Computed values

| compound | symmetry | system | theory | remark | result | measured |
|---|---|---|---|---|---|---|
| RbAgB2Br8 | R-3 | - | r2SCAN+rVV10 | - | electrons per atom (filled shells, Rb 4p) 6.0; band centre from the valence band top (filled shells, Rb 4p) -9.61 eV; electrons per atom (filled shells, Ag 4d) 9.9; band centre from the valence band top (filled shells, Ag 4d) -2.02 eV; electrons per atom (filled shells, B 2p) 2.2; electrons per atom (filled shells, Br 4p) 5.2 | - |
| orthorhombic rubidium gold telluride (RbAuTe) | Pmma, orthorhombic | - | r2SCAN + SOC | The undoped crystal's own electrons and holes change the coefficient by 10 μV/K or more up to 10¹⁸ per cm³ at 900 K, and the second set's often at heavier doping and lower temperature too. Those values hang on the gap, and on giving electrons and holes the same relaxation time. r2SCAN usually makes a gap too narrow. HSE06 gives these bands a gap of 1.40 eV | undoped Seebeck coefficient with scattering by density of states (600 K) -717 μV/K; undoped Seebeck coefficient with scattering by density of states (900 K) -508 μV/K | - |
| tetragonal ordered Mg$_{0.5}$Hg$_{0.25}$Zn$_{0.25}$Se | I-42m, tetragonal | N$_\text{Se}$ | r2SCAN+rVV10 with HSE06 band edges | - | transition level above valence band (+1/-1) 0.48 eV; transition level below conduction band (+1/-1) 1.65 eV | - |
| chalcopyrite CuAlSe2 | I-42d | interstitial H, in the growth that favours it most | r2SCAN with HSE06 band edges | - | formation energy with Fermi level in mid gap 1.80 eV | - |
| Rb3Pu3SbSe8 | R-3m | - | HSE06 | - | calculated gap of one spin 2.59 eV | - |
| monoclinic sodium cobalt bromide (Na$_4$CoBr$_6$) | Cc, monoclinic | - | r2SCAN+U+rVV10 | - | mean Bader charge (Na) 0.88 e; mean Bader charge (Co) 1.06 e; mean Bader charge (Br) -0.76 e | - |
| monoclinic copper zinc silicide (Cu$_2$ZnSi$_2$) | C2/m, monoclinic | (001) in-plane biaxial strain of -2% | MACE-MPA-0 (machine-learned potential) | - | volume 14.7 Å³ per atom | - |
| modified spinel Co$_2$SiO$_4$ | - | - | PBEsol+DMFT at 600 K | - | magnetic ions' share of the states at the poorer edge of that gap 89 % | - |
| 1T-GeI$_2$ | - | - | r2SCAN + SOC | - | r2SCAN gap with the coupling 2.08 eV | band gap 2.59 eV (optical measurement) |
| K2Na2ThO4 | C2/m | - | r²SCAN | - | mean Bader basin volume (K) 21.0 Å³; mean Bader basin volume (Na) 9.5 Å³; mean Bader basin volume (Th) 19.0 Å³; mean Bader basin volume (O) 19.7 Å³ | - |
| rhombohedral Tc$_3$AlCu$_3$YO$_{12}$ | R-3, rhombohedral | - | r2SCAN+U | - | magnetisation with spins free to turn 0.14 T; net moment per magnetic atom with spins free to turn 0.41 μB | - |
| hexagonal GaSrSbO | P6$_3$mc, hexagonal | conduction-band electrons | r2SCAN + SOC | - | Seebeck coefficient at 600 K (doping 1e+18 per cm³) -631 μV/K; Seebeck coefficient at 600 K (doping 1e+19 per cm³) -434 μV/K; Seebeck coefficient at 600 K (doping 1e+20 per cm³) -243 μV/K; Seebeck coefficient at 600 K (doping 1e+21 per cm³) -88 μV/K | - |
| tetragonal CsHBr$_2$ | I4/mcm, tetragonal | - | r2SCAN+rVV10 | - | calculated least direct gap 5.23 eV | - |
| Ti6NiPd5 | C2/m | - | r²SCAN | - | mean Bader charge (Ti) 1.24 e; mean Bader charge (Ni) -1.03 e; mean Bader charge (Pd) -1.29 e | - |
| PdAuGe2 | P21/m | - | r²SCAN | - | states at Fermi level with spin-orbit coupling 0.29 per eV per atom | - |
| monoclinic potassium thallium protactinium telluride (K$_3$TlPa$_2$Te$_6$) | C2/m, monoclinic | - | r2SCAN+rVV10 | - | field gradient Vzz (Tl) 9.53 ×10²¹ V/m²; field gradient's asymmetry (Tl) 0.27 | - |
| monoclinic Ti$_4$C$_2$O | C2/m, monoclinic | - | r²SCAN | - | interband ε2 (0.5 eV) 38; interband ε2 (0.75 eV) 29; interband ε2 (1 eV) 25; interband ε2 (1.25 eV) 28; interband ε2 (1.5 eV) 26; interband ε2 (2 eV) 18 | - |
| tetragonal calcium iron cobalt boride (CaFeCoB$_2$) | I-4m2, tetragonal | - | r²SCAN | - | mean Bader basin volume (Ca) 13.2 Å³; mean Bader basin volume (Fe) 12.2 Å³; mean Bader basin volume (Co) 12.5 Å³; mean Bader basin volume (B) 12.9 Å³ | - |
| monoclinic strontium magnesium ruthenium oxide (Sr$_6$MgRu$_2$O$_{12}$) | C2/m, monoclinic | - | r²SCAN | - | formation energy -2.55 eV per atom | - |
| monoclinic silver gold telluride (AgAuTe) | C2/m, monoclinic | - | r2SCAN + SOC | The undoped crystal's own electrons and holes change the coefficient by 10 μV/K or more up to 10²¹ per cm³ at 300 K, up to 10²¹ at 600 K and up to 10²¹ at 900 K, and the second set's often at heavier doping and lower temperature too. Those values hang on the overlap, and on giving electrons and holes the same relaxation time. r2SCAN can close a real gap. HSE06 gives these bands no gap | undoped Seebeck coefficient with scattering by density of states (300 K) -15 μV/K; undoped Seebeck coefficient with scattering by density of states (600 K) -27 μV/K; undoped Seebeck coefficient with scattering by density of states (900 K) -38 μV/K | - |
| orthorhombic lanthanum lutetium selenide (La$_3$LuSe$_6$) | Pnnm, orthorhombic | - | optB86b-vdW | - | lattice constant a 14.652 Å; lattice constant b 17.632 Å; lattice constant c 4.161 Å | a = 14.62, b = 17.574, c = 4.154 Å (193 K, diffraction, on the paper's own axes) |
| monoclinic CoBF$_5$(110) surface | C2/c, monoclinic | top layer F, then BF, from the bulk band edges | HSE06 | - | surface ionization energy 9.16 eV | - |
| amorphous 63.9In$_2$O$_3$-36.1ZnO (mol%) | - | - | r2SCAN with HSE06's shift | a learned potential made the glass | refractive index at 633 nm 2.151 | - |
| rhombohedral LaIr$_3$ intermetallic | R-3m, rhombohedral | - | LAK | - | lattice constant a 5.457 Å; lattice constant c 26.802 Å | a = 5.32, c = 26.34 Å (rhombohedral PuNi3 type, hexagonal setting, diffraction) |
| cubic MgZrRuRh intermetallic | F-43m, cubic | - | r²SCAN | metallic, and in good metals electrons carry most of the heat | electronic thermal conductivity by Wiedemann Franz at 300 K 73 W/(m K); bulk over shear modulus 2.24; longitudinal sound speed 5.61 km/s; transverse sound speed 2.97 km/s; mean sound speed 3.32 km/s; Debye temperature 391 K; minimum lattice thermal conductivity 1.0 W/(m K) | - |
| Sr3Y4Te8 | C2/m | - | r2SCAN+rVV10 | - | states at the Fermi level per eV per atom of its element (Sr 4d) 0.22; states at the Fermi level per eV per atom of its element (Y 4d) 0.79; states at the Fermi level per eV per atom of its element (Te 5s) 0.003; states at the Fermi level per eV per atom of its element (Te 5p) 0.047 | - |
| tetragonal nickel zinc arsenide (Ni$_{15}$Zn$_4$As) | P4/mmm, tetragonal | (001) slab | r²SCAN | - | surface energy 1.63 J/m² | - |
| orthorhombic MnPO$_4$(110) surface | Pnma, orthorhombic | top layer O, then O and P, from the bulk band edges | r2SCAN+U | - | surface electron affinity 7.45 eV | - |
| orthorhombic Ti$_5$Ta$_2$Pd intermetallic | Fmm2, orthorhombic | - | r²SCAN | - | resistivity times mean free path along worst axis 12.8 ×10⁻¹⁶ Ω m²; spin polarisation of current 0.0 % | - |
| trigonal V$_2$CS$_2$ | P-3m1, trigonal | ultrathin sheet, layer number N = 1 | r2SCAN+D3(BJ) | - | density of states within about 0.2 eV of the Fermi level 0.327 states/eV per atom | - |
| orthorhombic sodium aluminum oxide (NaAlO$_2$) | Pna2$_1$, orthorhombic | - | r²SCAN | - | elastic constant (C44) 64.8 GPa; elastic constant (C55) 33.7 GPa; elastic constant (C66) 64.6 GPa | - |
| orthorhombic thallium strontium copper bromide (Tl$_2$SrCuBr$_5$) | Cmc2$_1$, orthorhombic | - | r2SCAN+rVV10 | - | field gradient Vzz (Sr) 1.73 ×10²¹ V/m²; field gradient's asymmetry (Sr) 0.71; quadrupole coupling size (Sr) 12.7 MHz; highest NQR line (Sr) 2.03 MHz; field gradient Vzz (Cu) 1.79 ×10²¹ V/m²; field gradient's asymmetry (Cu) 0.66 | - |